At the r2SCAN level, orthorhombic Sc4MgGe4 [Pnma] shows an electric field gradient Vzz at Mg of -1.05 ×10²¹ V/m², a quadrupole asymmetry parameter for magnesium of 0.63, a Mg quadrupolar coupling constant CQ (absolute value) of 5.08 MHz and a highest-frequency Mg NQR line of 1.43 MHz.
According to LDA, tetragonal KCuC2 [P42/mmc] (remark: doubtful: it relaxed to a cell whose proportions differ from the given one's by over 8%) has a lowest q = 0 optical phonon frequency ν_opt (minus sign if imaginary) of 20.67 cm⁻¹.
According to PBEsol, bixbyite In2O3 [Ia-3] (remark: doubtful) has a static relative permittivity of 11.4.
According to r2SCAN+U+rVV10, monoclinic HgTi2Br6 [C2/m] has a formation enthalpy of -1.19 eV/atom.
According to r2SCAN+rVV10 with HSE06 band edges, Ca2Si (001) [Pnma] contacted by Ni (100) [Fm-3m] (remark: this method failed a lab check: a barrier's change between two metals on one substrate) has a φBn of 0.485 eV and a φBp of 0.192 eV.
At the r2SCAN level, the (110) surface of Ti2VSn [P4/mmm] (7.0 Å film) shows an electron work function of 4.52 eV.
According to r2SCAN+rVV10, monoclinic CsRbMoSeS2 [C2/m] has an electron effective mass mn* (density of states) of 5.3 m_0, an effective density of states at the conduction band edge at room temperature of 3.1e+20 cm^-3, an E(next same-spin CB) − E(lowest CB) of 0.00 eV, an effective mass (holes) of 3.5 m_0, a density of states effective mass of holes of 3.9 m_0 and an effective density of states at the valence band edge at room temperature of 1.9e+20 cm^-3.
According to optB86b-vdW, Mn2P [I4/mcm] has an atomic volume of 10.7 Å³ per atom. In the lab, Mn2P (P-62m) shows a volume of 12.26 Å³/atom (diffraction).
According to r2SCAN, Mn2Ge [Pnma] has an electric field gradient Vzz at Ge of 6.27 ×10²¹ V/m², a quadrupole asymmetry parameter for germanium of 0.39, a Ge quadrupolar coupling constant CQ (absolute value) of 29.7 MHz and a highest-frequency Ge NQR line of 4.89 MHz.
According to anisotropic Eliashberg theory in PBEsol, monoclinic TiNb2C3 [C2/m] has a Tc obtained by solving the anisotropic Eliashberg equations of 5.2 K.
According to r2SCAN shifted to the HSE06 gap, Ba2Ti11O24 [P1] has a n(589 nm) at 43° from the a axis of 2.20, a RI at 589 nm (vibration direction 42° from b) of 2.29 and a refractive index at 589 nm at 6° to the c axis of 2.34.
According to HSE06, fluorite-type strontium chloride [Fm-3m] has a calculated VBM–CBM gap of 6.76 eV. In experiments on it, the band gap is 7.5 eV (Cl K and L2).
According to r2SCAN, monoclinic Hf2ZnP [P21/m] has an elastic constant C11 of 264 GPa, an elastic constant C12 of 109 GPa, an elastic constant C13 of 70.2 GPa, an elastic constant C22 of 247 GPa, an elastic constant C23 of 128 GPa and an elastic constant C33 of 219 GPa.
According to r2SCAN+rVV10 shifted to the HSE06 gap, triclinic C6N3S2F8 [P-1] has a calculated offset of the absorption onset above the band gap of 0.00 eV, a photon energy at which the direct absorption coefficient reaches 10 μm⁻¹ of 1.37 eV, an absorption coefficient at 589 nm from direct transitions of 0.00 per μm and a photovoltaic efficiency limit of a 0.5 μm film from direct optical transitions of 20.3 %.
At the r2SCAN level, orthorhombic SrTh3As4 (010) [Pmmm] (remark: on the ThAs side of (010), next to Th) shows an energy barrier for CO2 dissociation from the molecularly adsorbed state (r²SCAN) of 1.17 eV, a r2SCAN dissociative adsorption energy of CO2 (adjacent fragments) of -1.05 eV and a TS energy for CO2 bond scission calculated with the r2SCAN meta-GGA of -0.73 eV.
At the r2SCAN level, BaAg2SnS4 [I222] shows an elastic constant C44 of 14.6 GPa, an elastic constant C55 of 16.7 GPa and an elastic constant C66 of 18.8 GPa.
According to r2SCAN+SOC, electrons in MgAsS3 [C2/m] has a (PF/τ)_max (300 K) of 14 ×10¹⁰ W/(m K² s), a (PF/τ)_max (600 K) of 35 ×10¹⁰ W/(m K² s) and a (PF/τ)_max (900 K) of 54 ×10¹⁰ W/(m K² s).
At the r2SCAN level, orthorhombic Hf3ZnN [Cmcm] shows a number of electrons in occupied 5d states per Hf atom of 3.0, a normalized first moment of the occupied Hf 5d projected density of states about EF of -2.25 eV, a number of electrons in occupied 3d states per Zn atom of 9.9, a normalized first moment of the occupied Zn 3d projected density of states about EF of -7.32 eV, a number of electrons in occupied 2p states per N atom of 4.1 and a normalized first moment of the occupied N 2p projected density of states about EF of -5.37 eV.
According to r2SCAN, Zr4Ni7Ge6 [Im-3m] has a Ge quadrupolar coupling constant CQ (absolute value) of 35.9 MHz and a highest-frequency Ge NQR line of 5.99 MHz.
At the EAM (force field) level, ZrPtNi4 [F-43m] shows a modulus of rigidity (Hill average) of 70.02 GPa, a Hill-averaged Young's modulus of 187.1 GPa, an elastic stiffness coefficient c11 of 266.1 GPa, an elastic stiffness coefficient c12 of 152.6 GPa, an elastic stiffness coefficient c44 of 80.61 GPa and a ν (Hill average) of 0.336.
According to r2SCAN+U, orthorhombic CoSbO4 [Cmmm] has a shear modulus of 133 GPa, a Young modulus of 336 GPa, a Poisson ratio (ν) of 0.27, a density of 6.68 g/cm³, a bulk modulus of 236 GPa and a universal anisotropic index of 1.5.
According to PBEsol, tetragonal Pb2HfRuO6 [I4/m] has a formation enthalpy of -1.79 eV/atom.
According to r2SCAN, triclinic SrAg2ScF8 [P-1] has an electron effective mass at 3° from the c axis of 1.1 m_0 and an electron effective mass me* at 3° from a of 22 m_0.
At the r2SCAN+rVV10 level, monoclinic Rb2DyHoTe4 [P2/m] shows an atomic volume of 36.4 Å³ per atom.